Simulation summary

compound  space group  case  expt.  theory  result
OsRu3Si4  Im-3m  -  -  DFT (PBEsol)  directionally averaged linear coefficient of thermal expansion (CTE) at 300 K 7.590 ppm/K; Gruneisen gamma at 300 K 2.216; heat capacity at 300 K under constant pressure 179.28 J/(mol K); entropy at 298.15 K 191.52 J/(mol K)
GaInSe4Zn  I-4  -  -  PET-OMAD-S (machine-learned potential)  directionally averaged linear coefficient of thermal expansion (CTE) at 300 K 16.82 ppm/K; Gruneisen gamma at 300 K 1.181; heat capacity at 300 K under constant pressure 169.33 J/(mol K); entropy at 298.15 K 266.98 J/(mol K)
Cs2F4Pb  Aea2  -  -  a learned potential, harmonic, on a structure that the potential relaxed and DFT didn't  upper edge divided by lower edge of the lowest-frequency gap in the phonon spectrum computed with a machine-learning force field (1 without a gap) 1; ZPE (MLIP) 24.0 meV/atom; harmonic lattice entropy at 298 K from ML force field phonons 307.3 J/(mol K)
BaCl6Hf  P6_3/m  -  -  PET-MAD, harmonic, at constant volume, on a structure that the potential relaxed and DFT didn't  harmonic phonon heat capacity at 298 K calculated with a machine-learned potential 188.8 J/(mol K)
BaRh2Sb2  I4/mmm  element: Sb  -  r2SCAN+rVV10, harmonic  first phonon band gap edge ratio from r2SCAN (upper/lower, 1 when there is no gap) 1; zero-point vibrational energy (ZPVE) from the r2SCAN meta-GGA 24.3 meV/atom; harmonic vibrational entropy at 298 K from r2SCAN 203.0 J/(mol K); Sb phonon band center from r2SCAN 135 1/cm; antimony mean force constant ⟨F⟩ calculated with r2SCAN 159 N/m; 1D u_rms(Sb) at 0 K (r2SCAN) 0.0378 angstrom
alpha-BeO  -  12 GPa  BeO (P63mc) at ambient pressure: linear thermal expansion coefficient 7.6 10⁻⁶/K (ceramic, 298 to 773 K, 97% dense), linear thermal expansion coefficient 7.8 10⁻⁶/K (in the basal plane, 301 to 747 K), linear thermal expansion coefficient 6.3 10⁻⁶/K (along c, 301 to 525 K), Grüneisen parameter 1.19 (298 K), heat capacity 26.2 J/(mol K) (ceramic, 99.9% BeO)  PET-OMAD-S (machine-learned potential)  min. optical phonon freq. at Γ (imag. as negative) 302.1 1/cm; directionally averaged linear coefficient of thermal expansion (CTE) at 300 K 2.843 ppm/K; CTE perpendicular to c at 300 K 3.941 ppm/K; linear thermal expansivity along c at 300 K 0.646 ppm/K; Gruneisen gamma at 300 K 0.707; heat capacity at 300 K under constant pressure 24.76 J/(mol K)
Li2VO3  C2/m  -  -  harmonic phonons (r2SCAN+U, with PBEsol+U's Born charges)  first phononic bandgap edge ratio f_upper/f_lower from r2SCAN+U (1 when there is no gap) 1.08; phonon zero-point energy EZP from r2SCAN with a Hubbard U correction 74.0 meV/atom; vibrational entropy at 298 K (r2SCAN+U) 88.8 J/(mol K); phonon heat capacity at 298 K in the harmonic approximation (r2SCAN+U) 109.8 J/(mol K)
Cs2AgGaF6  Fm-3m  -  -  a learned potential, harmonic, on a structure that the potential relaxed and DFT didn't  upper edge divided by lower edge of the lowest-frequency gap in the phonon spectrum computed with a machine-learning force field (1 without a gap) 1.07; ZPE (MLIP) 39.1 meV/atom; harmonic lattice entropy at 298 K from ML force field phonons 323 J/(mol K)
Al2AsP  R3m  -  -  PET-OMAD-S (machine-learned potential)  min. optical phonon freq. at Γ (imag. as negative) 80.83 1/cm; directionally averaged linear coefficient of thermal expansion (CTE) at 300 K 4.108 ppm/K; Gruneisen gamma at 300 K 0.564; heat capacity at 300 K under constant pressure 86.08 J/(mol K); entropy at 298.15 K 98.36 J/(mol K)
Pb3SrTe4  Pm-3m  -  -  DFT (PBEsol)  directionally averaged linear coefficient of thermal expansion (CTE) at 300 K 21.85 ppm/K; Gruneisen gamma at 300 K 2.337; heat capacity at 300 K under constant pressure 206.08 J/(mol K); entropy at 298.15 K 427.04 J/(mol K); extraordinary minus ordinary refractive index 0.000
chalcopyrite GaLiSe2  -  -  GaLiSe2 (Pna21): heat capacity 96.2 J/(mol K) (295 K, calorimetry)  DFT (PBEsol)  min. optical phonon freq. at Γ (imag. as negative) 66.56 1/cm; average electronic part of the relative permittivity 5.986; directionally averaged linear coefficient of thermal expansion (CTE) at 300 K 9.815 ppm/K; Gruneisen gamma at 300 K 0.694; heat capacity at 300 K under constant pressure 91.68 J/(mol K); entropy at 298.15 K 132.00 J/(mol K)
CsF2O2V  Amm2  -  -  PET-MAD, harmonic (on a structure that the potential relaxed and DFT didn't)  upper edge divided by lower edge of the lowest-frequency gap in the phonon spectrum computed with a machine-learning force field (1 without a gap) 1.04; ZPE (MLIP) 59.8 meV/atom; harmonic lattice entropy at 298 K from ML force field phonons 159.0 J/(mol K); harmonic phonon heat capacity at 298 K calculated with a machine-learned potential 118.8 J/(mol K)
OTi  P6_3/mmc  -  OTi (cubic, Fm-3m): linear thermal expansion coefficient 9 10⁻⁶/K, linear thermal expansion coefficient 7.6 10⁻⁶/K (293 to 333 K, quenched from 1000 C, vacancy-containing, X-ray powder diffraction); OTi (phase not stated): linear thermal expansion coefficient 12.31 10⁻⁶/K (298 to 1273 K); OTi (α): heat capacity 9.55 cal/(mol K) (298 K)  PET-OMAD-S (machine-learned potential)  min. optical phonon freq. at Γ (imag. as negative) 236.1 1/cm; directionally averaged linear coefficient of thermal expansion (CTE) at 300 K 9.580 ppm/K; CTE perpendicular to c at 300 K 15.66 ppm/K; linear thermal expansivity along c at 300 K -2.588 ppm/K; Gruneisen gamma at 300 K 1.926; heat capacity at 300 K under constant pressure 39.78 J/(mol K)
Cl6O2S2  P-1  -  -  r2SCAN+D4, harmonic  first phonon band gap edge ratio from r2SCAN (upper/lower, 1 when there is no gap) 1.4; zero-point vibrational energy (ZPVE) from the r2SCAN meta-GGA 46.7 meV/atom; harmonic vibrational entropy at 298 K from r2SCAN 383 J/(mol K); molar heat capacity at constant volume at 298 K (harmonic, r²SCAN) 212 J/(mol K)
MnNi3O4  R-3m  -  -  harmonic phonons (r2SCAN+U, with PBEsol+U's Born charges)  vibrational entropy at 298 K (r2SCAN+U) 156.0 J/(mol K); lowest phonon frequency at cell-doubling wave vectors (r2SCAN+U, negative if imaginary) 63 1/cm; first phononic bandgap edge ratio f_upper/f_lower from r2SCAN+U (1 when there is no gap) 1; r2SCAN+U maximum zone-center phonon frequency without the nonanalytic correction 553 1/cm; r2SCAN+U most negative phonon frequency (0 if no imaginary modes) 0 1/cm; r2SCAN+U frequency of the lowest zone-center optical mode (imaginary reported as negative) 125 1/cm
LiNbO3-type LiOsO3  R3c  -  -  PET-OMAD-S (machine-learned potential)  min. optical phonon freq. at Γ (imag. as negative) 161.6 1/cm; directionally averaged linear coefficient of thermal expansion (CTE) at 300 K 7.731 ppm/K; Gruneisen gamma at 300 K 1.093; heat capacity at 300 K under constant pressure 97.25 J/(mol K); entropy at 298.15 K 92.45 J/(mol K)